When TiPdSn (F-43m) (on the lattice of HfPdSn) is calculated with PBEsol, the average distance from each atom to its closest neighbor is 2.718 Å and the avg. NN distance at the Ti site (4 neighbors) is 2.718 Å.

We ran r²SCAN+rVV10 on Bi2 O1 Te2 (R-3m, rhombohedral) and found that its D_calc is 8.23 g/cm³, its decomposition energy (negative if stable) is 208 meV per atom and its cohesive energy is 3.02 eV/atom.

We ran r²SCAN+D4 on Cl3 Ga1 H6 N2 (C2/m, monoclinic) and found that its heat of formation is -0.82 eV/atom.

We ran r2SCAN on Ni1 P2 Th2 (P6_3/mmc, hexagonal) and found that its D_calc is 9.30 g/cm³, its cohesive energy is 6.15 eV/atom and its density of states at the Fermi level is 0.26 per eV per atom.

When a (010) slab of Ge1 O4 Sn1 (Cmmm, orthorhombic) (film 6.6 angstroms in thickness) is calculated with r2SCAN, the E_vac − E_VBM is 8.06 eV.

When Bi1 Lu1 O2 Te1 (Cmcm, orthorhombic) is calculated with HSE06, the theoretical smallest direct band-gap energy E_g,dir is 1.84 eV.

When B2 titanium aluminide (Pm-3m, cubic) is calculated with PBEsol, the volume per atom is 15.7 Å³/atom.

When Al1 Pt4 Zn3 (I4/mmm, tetragonal) is calculated with r2SCAN, the heat of formation is -0.75 eV/atom.

When Tc3Ge (Pm-3m) (no spin) is calculated with r2SCAN, the D_calc is 10.70 g/cm³, the cohesive energy is 5.42 eV/atom and the density of states at the Fermi level is 1.069 per eV per atom.

We ran r2SCAN on Ir1 Re1 Ta2 (Fm-3m, cubic) and found that its D_calc is 19.02 g/cm³, its decomposition energy (negative if stable) is 190 meV per atom, its cohesive energy is 8.03 eV/atom and its density of states at the Fermi level is 0.91 per eV per atom.

When BiMoSbO6 (Pca21) is calculated with r2SCAN, the heat of formation is -1.73 eV/atom.

We ran PBEsol on O3-NaRhO2 ((11-20) plane strained biaxially by +1%) and found that its bulk modulus is 121 GPa.

We ran r2SCAN on Ba1 Ca1 P2 (R-3m, rhombohedral) and found that its D_calc is 3.39 g/cm³, its decomposition energy (negative if stable) is 422 meV per atom, its cohesive energy is 3.56 eV/atom and its density of states at the Fermi level is 0.62 per eV per atom.

When Be2 Ir1 Nd1 Pt2 (Cmmm, orthorhombic) is calculated with r²SCAN+rVV10, the volume per atom is 15.0 Å³/atom.

We ran HSE06+D3 on Sb2 Se5 Sn1 (C2/m, monoclinic) and found that its magnetization M is 0.00 μB per atom.

We ran r²SCAN+rVV10 on Au1 Li1 Se1 (Fddd, orthorhombic) and found that its ε(0) is 10.4.

We ran r2SCAN on F6 Mg2 Na1 Rb1 (Cmcm, orthorhombic) and found that its volume per atom is 12.6 Å³/atom.

When B2 CaCd is calculated with r2SCAN, the volume per atom is 27.9 Å³/atom.

When lead (Pb) (Fm-3m, cubic) is calculated with LDA, the volume per atom is 28.8 Å³/atom. As measured, it has a volume of 30.32 Å³/atom (diffraction).

We ran r2SCAN on Ir3 S8 (R-3, rhombohedral) and found that its D_calc is 7.53 g/cm³, its decomposition energy (negative if stable) is -13 meV per atom and its cohesive energy is 4.53 eV/atom.

When N2 Na2 O5 (P1, triclinic) is calculated with r2SCAN, the theoretical VBM–CBM gap is 2.89 eV.

When Ag2 Co2 Se5 Sn1 (C2, monoclinic) is calculated with r2SCAN, the max. AM spin splitting is 0.32 eV, the average altermagnetic spin splitting is 0.061 eV and the energy gain of the most stable altermagnetic configuration over the lowest non-altermagnetic one is 7.9 meV per magnetic atom.

When Fe1 In1 Se2 (C2/m, monoclinic) is calculated with r²SCAN+rVV10, the largest site-resolved magnetic moment is 3.30 μ_B, the magnetisation μ_0M is 0.00 T and the E(lowest non-FM order) − E(FM) is -13.8 meV per magnetic atom.

We ran HSE06@PBE on Hg1 O2 Sr1 (R-3m, rhombohedral) (keeping the BaHgO2 lattice) and found that its theoretical minimum direct band gap is 4.302 eV.